DFT results

PBEsol run on CdCu₂S₂SiTe₂ (space group Fmm2) finished: ΔH_f = -0.3 eV/atom
PET-OMat-S (machine-learned potential) run on AlCoNiTi (space group Pmmm) finished: lowest optical phonon frequency at Γ (imaginary shown as negative) = 136.7 1/cm
r2SCAN+rVV10 run on Br₈NpPb₂Tl (space group P2/m) finished: electron DOS effective mass = 5.9 m_e, electron effective density of states (Nc) at 300 K = 3.6e+20 cm⁻³, gap to the next-higher conduction band in the same spin channel = 0.07 eV, absolute energy difference between the majority- and minority-spin conduction band edges = 0.21 eV, effective hole mass = 13 m_e, hole density-of-states effective mass = 8.6 m_e
r2SCAN+U run on NiNb2Te2O10 (space group P-1) finished: maximum spin moment within an atomic sphere = 1.72 μ_B
r²SCAN run on Pd₆ScSn₂ (space group C2/m) finished: bulk modulus = 148 GPa
r2SCAN+rVV10 run on LaSn2Sb2 (space group Cmcm) finished: D_calc = 6.97 g/cc
SevenNet-0 (machine-learned potential) run on CoMoNb (space group P2/m) (remark: doubtful: it relaxed to a cell whose proportions differ from the given one's by over 8%) finished: volume = 15 Å3/atom
HSE06 run on B8 MgTe, (101̄2) face, terminated by Te over 2 Mg, from the bulk band edges finished: surface electron affinity χ = 3.8 eV
r2SCAN+SOC run on CoCu₃La₂ (space group Pmm2) finished: orbital magnetic moment of cobalt with spins along the b axis = 0.069 μ_B, orbital moment of Co for c-axis magnetisation = 0.073 μ_B
r²SCAN run on B₂BaO₄ (space group Pbcn) finished: ΔH_f = -2.9 eV/atom
r²SCAN run on Cu₃SbSe₄ (space group Pmn2₁) (remark: metallic, and in good metals electrons carry most of the heat) finished: B/G ratio = 2.66, v_l = 4.10 km/s, transverse speed of sound = 2.05 km/s, average sound velocity = 2.30 km/s, Debye temperature = 242 K, minimal lattice thermal conductivity (k_min) = 0.57 W/mK; vs measured: Cu3SbSe4 (I-42m): longitudinal speed of sound = 3 km/s (298 K, ultrasound), transverse speed of sound = 1.8 km/s (298 K, ultrasound), mean speed of sound = 2.256 km/s (polycrystal, 96.6% dense, 295 K, from measured longitudinal and transverse sound velocities), Debye temperature = 238 K (polycrystal, 96.6% dense, from elastic constants, from sound velocities measured at room temperature)
r²SCAN run on Ag₃Ca₅ (space group I4/mcm) finished: electron count per formula unit in the interstitial region = 0.12